Calculated properties

## GaNb6Rh [No. 200]
DFT (PBEsol) results
remark: doubtful
resistivity at 300 K: 137 μΩ cm

## CsCl-type TlY
PBEsol+SOC results
resistivity at 300 K: 43 μΩ cm

## Ti2TaNbC4 [P2/m]
r2SCAN meta-GGA results
resistivity at 300 K: 18 μΩ cm

## CHfNZr [No. 51]
r2SCAN meta-GGA results
resistivity at 300 K: 40 μΩ cm

## TaNbZn2 [P4/mmm]
r2SCAN meta-GGA results
resistivity at 300 K: 12 μΩ cm

## CV2Zr [No. 63]
r2SCAN meta-GGA results
resistivity at 300 K: 43 μΩ cm

## Cu2MgSi2Sr [No. 164]
r2SCAN meta-GGA results
resistivity at 300 K: 18 μΩ cm

## AsSc5Te5 [No. 12]
r2SCAN meta-GGA results
resistivity at 300 K: 41 μΩ cm

## LaPd2In [P63/mmc]
r2SCAN meta-GGA results
resistivity at 300 K: 20 μΩ cm

## Zr2Ni2GeSi [P4mm]
DFT (PBEsol) results
resistivity at 300 K: 29 μΩ cm

## GaPd2Si [No. 123]
DFT (PBEsol) results
resistivity at 300 K: 18 μΩ cm

## CuZr3 [No. 123]
DFT (PBEsol) results
resistivity at 300 K: 41 μΩ cm

## Y2GaTe [R-3m], on the lattice of La2GaTe
r2SCAN meta-GGA results
resistivity at 300 K: 88 μΩ cm

## Sc3Ru2Zn [P4/mmm]
r2SCAN meta-GGA results
resistivity at 300 K: 12 μΩ cm

## C3OTi4 [No. 65]
DFT (PBEsol) results
resistivity at 300 K: 15 μΩ cm

## NiAs-type PdTe
PBEsol+SOC results
resistivity at 300 K: 27 μΩ cm
observed: resistivity 61.7 μΩ cm (NiAs-type hexagonal, single crystal, 300 K, four-probe resistivity)

## CaCuSi3 [I4mm], on the lattice of CaPtSi3
DFT (PBEsol) results
resistivity at 300 K: 15 μΩ cm

## Zr2Se [P63/mmc]
r2SCAN meta-GGA results
remark: doubtful
resistivity at 300 K: 111 μΩ cm